[r²SCAN] La2Zn2Sn in Cmmm, no. 65, 119Sn nuclear gamma resonance (NGR) spectrum: isomer shift at Sn nuclei (CaSnO3 or SnO2 standard) = 1.79 mm/s, ΔE_Q(Sn) = -0.48 mm/s, zz component of the Sn electric-field-gradient tensor in its principal axis system = 5.73 ×10²¹ V/m², Sn quadrupolar asymmetry parameter η_Q = 0.10
[r2SCAN with HSE06 band edges] TmMoO4F in C2/m, Cl on O's site, site 4i at 0.26 0 0.45, in the growth that favours it most (remark: further charges may be stable): defect formation enthalpy with the Fermi energy at midgap = 1.07 eV
[r²SCAN] Ti in Fmmm, no. 69: zz component of the Ti electric-field-gradient tensor in its principal axis system = -2.99 ×10²¹ V/m², Ti quadrupolar asymmetry parameter η_Q = 0.61, size of the Ti NMR quadrupolar coupling C_Q = 17.8 MHz, highest zero-field quadrupole resonance frequency of the Ti nuclei = 3.67 MHz [experimental value: Ti (P63/mmc): quadrupole coupling = 9.25 MHz (for Ti, for ⁴⁹Ti, at room temperature, by nuclear magnetic resonance, on a powder)]
[HSE] Sc3GeS2 in Immm: computed bandgap = 0.00 eV
[r2SCAN shifted to the HSE06 gap] Pb3ZrF10 in Cmcm, no. 63: a-axis refractive index at 589 nm = 1.80, real part of the refractive index for E ∥ b at 589 nm = 1.79, refractive index at 589 nm for light polarized along c = 1.81
[r2SCAN with HSE06 band edges] scheelite-type YVO4, interstitial vanadium: PL FWHM (300 K, electron capture, initial charge +3) = 0.50 eV
[HSE] Li3HTe in Pm-3m: computed bandgap = 3.62 eV
[PET-OMAD-S (machine-learned potential)] Cu2Ga3 in P-3m1, no. 164: C44 = 13.33 GPa, isotropic Poisson ratio (VRH) = 0.439, polycrystalline longitudinal sound velocity = 3.617 km s⁻¹, polycrystalline shear wave velocity = 1.197 km s⁻¹, Debye temperature from elastic constants = 164.8 K
[rVV10] Ge2Se3 in R-3, no. 148: N(E) within ~0.2 eV of E_F = 0.687 states/eV per atom
[r2SCAN+rVV10 with HSE06 band edges] wurtzite InP, P vacancy (V_P), defect formation energy minimized over growth conditions (remark: further charges may be stable): E_f(q = -3, E_F = E_VBM) = 6.59 eV
[r2SCAN+rVV10] Cs2CeCl6 in P-3m1, at 300 K: lattice thermal conductivity (κ_l) along [100] = 0.56 W/(m·K), κ_L along b = 0.56 W/(m·K), lattice thermal conductivity along the c axis = 0.43 W/(m·K)
[r2SCAN with HSE06 band edges] Zn2Si2AsP3 in C2, no. 5, C replacing As (C_As), defect formation energy minimized over growth conditions: defect formation enthalpy with the Fermi energy at midgap = 1.68 eV
[r²SCAN] SrIn5Ga2 in Immm, no. 71: intraband plasma frequency = 5.52 eV, rms Fermi velocity ⟨v_F²⟩^(1/2) = 9.70 ×10⁵ m/s, resistivity–mean free path product (ρλ) = 16.8 ×10⁻¹⁶ Ω m², minimum plasma energy ħω_p = 3.81 eV, largest intraband plasma frequency = 6.89 eV, resistivity–mean free path product along the best axis = 11.7 ×10⁻¹⁶ Ω m²
[r²SCAN] RhIrZn4Si2 in P-6m2, no. 187: average interband contribution to Im(ε) in the 800–2500 nm range = 10
[r²SCAN] YPt in Cmcm, no. 63: computed E_g (with SOC) = 0.00 eV
[r2SCAN with hybrid band edges] a-Ga0.7Al0.3O1.09N0.27 on a GaN substrate (remark: a learned potential made the glass; this method failed a lab check: barrier for electrons): conduction band lineup (Ga0.7Al0.3O1.09N0.27 measured from GaN) = 0.622 eV